We ran r2SCAN+U on Ba2FeHfO6 (Fm-3m, #225) (remark: has imaginary modes) and found that its most imaginary phonon frequency is -300 cm-1.

We ran r2SCAN on GdCuSi (P63/mmc, #194) and found that its calculated band gap is 0.00 eV.

We ran r2SCAN+rVV10 on an InSe(0001) [P63/mmc]/Na2PtO2(001) [Immm] stack and found that its work of separation is 0.34 J/m², its shortest distance across is 2.95 Å and its interface dipole is 1.33 eV.

We ran HSE06 on orthorhombic AgCNS and found that its calculated band gap is 3.42 eV. In experiments on AgCNS (C2/c), the band gap is 3.4 eV (powder, nanostructure, diffuse reflectance).

When V3W2Mo3 (Immm, #71) is calculated with r2SCAN, the volume is 14.8 Å³/atom.

We ran r2SCAN+rVV10 on Cs3Rb(TeO3)2 (P-3m1) and found that its distance to the next valence band is 0.00 eV.

When Ca2TeSe (R-3m, #166) is calculated with r2SCAN+rVV10, the mean electron effective mass is 0.38 m_e.

We ran r2SCAN+U on Sr2Fe(PO4)3 (C2/c) and found that its elastic constant (C44) is 49.5 GPa, its elastic constant (C55) is 41.9 GPa, its elastic constant (C66) is 24.8 GPa, its elastic constant (C15) is 16.9 GPa, its elastic constant (C25) is 14.1 GPa and its elastic constant (C35) is 12.8 GPa.

When Sn2Cl3F (C2/m) is calculated with HSE06, the calculated least direct gap is 3.48 eV, the calculated band gap with spin-orbit coupling is 3.24 eV and the calculated least direct gap with spin-orbit coupling is 3.45 eV.

We ran r2SCAN-L on Al3Y3AgCuHg (P-6, #174) and found that its density of states within about 0.2 eV of the Fermi level is 0.462 states/eV per atom.

We ran r2SCAN+D3(BJ) on RbScF2BrCl (I4/mmm, #139) and found that its static dielectric constant is 6.9.

We ran SCAN on delafossite PdCoO2 (+3.6% shear strain between [1-100] and [0001]) and found that its calculated band gap is 0.00 eV. Measurements on unstrained PdCoO2 (delafossite, R-3m) find a band gap of 0 eV (metallic, no gap).

We ran r2SCAN on Sr2Si5N8 (Pmn21, #31) and found that its mean phonon frequency (Sr) is 126 cm-1, its mean phonon frequency (Si) is 537 cm-1 and its mean phonon frequency (N) is 619 cm-1.

When GaNbO4 (C2/m, #12) is calculated with r2SCAN, the quadrupole coupling size (Nb) is 23.2 MHz and the highest NQR line (Nb) is 3.81 MHz.

We ran r2SCAN's bands fitted to HSE06's (with spin-orbit coupling) on RhTe6Br3 (R-3c, #167) and found that its band gap of the bands used, in HSE06 with spin-orbit coupling is 1.38 eV.

When SrZn2 (P6/mmm) is calculated with r2SCAN, the quadrupole coupling size (Zn) is 20.1 MHz and the highest NQR line (Zn) is 6.04 MHz.

We ran r2SCAN+rVV10 on a V2GaC(0001) [P63/mmc]/InGaZnO4(11-20) [R3m] stack and found that its shortest distance across is 1.92 Å and its interface dipole is 0.949 eV.

We ran HSE06 on ZnAgAsO4 (Cmcm, #63) and found that its formation energy is -1.11 eV/atom.

We ran r2SCAN on Ti2PtZn (I4/mmm, #139) and found that its sizes of spin moments (with spin-orbit coupling, Ti) is 0.66 μB.

When Sc2RhAg (P4/mmm) is calculated with r2SCAN, the plasma frequency is 5.45 eV, the rms Fermi velocity is 5.49 ×10⁵ m/s, the resistivity times mean free path is 9.65 ×10⁻¹⁶ Ω m², the lowest plasma frequency is 5.18 eV, the highest plasma frequency is 5.95 eV and the resistivity times mean free path along best axis is 8.58 ×10⁻¹⁶ Ω m².

When Ta6Mo (I4/mmm, #139) (at 6 GPa) is calculated with r2SCAN, the change in volume is -2.670 %.

We ran r2SCAN shifted to the HSE06 gap on Ba3CuTi2O8 (C2/m, #12) and found that its refractive index at long wavelengths is 1.88, its electronic permittivity is 3.55, its refractive index at 589 nm is 1.91, its birefringence at long wavelengths is 0.074, its birefringence at 589 nm is 0.077 and its Abbe number is 48.

When the RhGa–Si(110) interface is calculated with r2SCAN, the interface energy is 0.15 J/m².

We ran r2SCAN+rVV10 on In2O3–ZnO glass (37 mol% In2O3, 63 mol% ZnO) (remark: a learned potential made the glass) and found that its harmonic heat capacity (100 K) is 0.191 J/(g K), its harmonic heat capacity (150 K) is 0.272 J/(g K), its harmonic heat capacity (200 K) is 0.333 J/(g K), its harmonic heat capacity (250 K) is 0.376 J/(g K), its harmonic heat capacity (300 K) is 0.406 J/(g K) and its harmonic heat capacity (400 K) is 0.442 J/(g K).

We ran r2SCAN with spin–orbit coupling on RbKNaBr3 (P21/m, #11) and found that its valence spin splitting is 0.00 meV, its valence spin splitting coefficient α is 0.00 eV Å, its conduction spin splitting is 0.00 meV and its conduction spin splitting coefficient α is 0.00 eV Å.

We ran HSE06 with spin–orbit coupling on chalcopyrite InGaAs2 and found that its undoped conductivity over relaxation time (600 K) is 0.0012 ×10¹⁸ per Ω m s and its undoped conductivity over relaxation time (900 K) is 0.031 ×10¹⁸ per Ω m s.

When Mg2Al2Te2S3 (P-3m1, #164) is calculated with r2SCAN, the bulk modulus is 26 GPa.

When BaRhIrSn2 (I-4m2, #119) (+2.4% biaxial strain in the (100) plane) is calculated with PET-OMAD-S (machine-learned potential), the volume is 23.9 Å³/atom.

When Pt4SiP (R-3m, #166) is calculated with optB88-vdW, the formation energy is -0.38 eV/atom.

We ran r2SCAN+rVV10 on C11H18N2Sn (P-1, #2) and found that its energy above hull is 145 meV/atom, its cohesive energy is 4.44 eV/atom, its density is 1.75 g/cm³ and its formation energy with spin-orbit coupling is -0.067 eV/atom.

We ran HSE12s on Cd2Hg3S3Se2 (Imm2, #44) (+1.2% biaxial strain in the (001) plane) and found that its calculated band gap is 0.83 eV.

When La3Au4Zn4 (Immm, #71) is calculated with r2SCAN, the reflectance (450 nm) is 54 %, the reflectance (550 nm) is 59 %, the reflectance (633 nm) is 63 % and the reflectance (650 nm) is 64 %.